r2SCAN gives monoclinic TlUO3F (P2_1/m) an electron effective mass of 25.00 m_e.
r2SCAN gives Ti3MoGe2 (P-3m1) a resistivity at 300 K of 65.0 μΩ cm.
r2SCAN predicts that the (110) facet of cubic Ni2Zn3Ge (Fd-3m) (top layer Ni2Zn2Ge, then NiZn2) has a work function of 4.60 eV.
r2SCAN predicts that monoclinic TeO2 (C2) (-3% isotropic strain within the (100) plane) has a static dielectric constant of 16.9. In experiments on unstrained TeO2 (paratellurite, P41212), the static permittivity is 23.44 (single crystal, 300 K).
r2SCAN gives monoclinic MnFe6Co2 (C2/m) a mean Bader basin volume (Mn) of 11.3 Å³, a mean Bader basin volume (Fe) of 11.7 Å³ and a mean Bader basin volume (Co) of 12.2 Å³.
rVV10 predicts that cubic MnGa4 (Im-3m) has a lattice constant a of 5.650 Å. In experiments on it, a = 5.596 Å (cubic PtHg4 type, 300 K, powder X-ray diffraction).
r2SCAN gives tetragonal TmMn2Ge2 (I4/mmm) a volume of 17.6 Å³/atom.
r²SCAN+U gives monoclinic NiGa2GeO6 (C2/c) a quadrupole coupling size (Ga) of 23.1 MHz, a highest NQR line (Ga) of 12.4 MHz, a field gradient Vzz (Ge) of -7.41 ×10²¹ V/m², a field gradient's asymmetry (Ge) of 0.10, a quadrupole coupling size (Ge) of 35.1 MHz and a highest NQR line (Ge) of 5.85 MHz.
r2SCAN predicts that tetragonal Mg2Co5PtB2 (P4/mbm) has a volume of 11.2 Å³/atom.
r2SCAN predicts that tetragonal Ca2Pd4GeAs3 (P-4m2) has a mean Bader basin volume (Ca) of 14.0 Å³, a mean Bader basin volume (Pd) of 20.1 Å³, a mean Bader basin volume (Ge) of 18.3 Å³ and a mean Bader basin volume (As) of 20.9 Å³.
r2SCAN predicts that the (10-10) surface of Zr10Ga6N (P-31m) (ending in 2 Ga over 2 Zr) has a work function of 4.59 eV.
r²SCAN with HSE06 band edges predicts that an Ag vacancy defect in monoclinic AgAlSeS (Cc) (at the chemical potential limit most favorable to the defect) (remark: further charges may be stable) has a formation energy with Fermi level at valence band top (charge 0) of 0.92 eV and a formation energy with Fermi level at valence band top (charge -1) of 1.36 eV.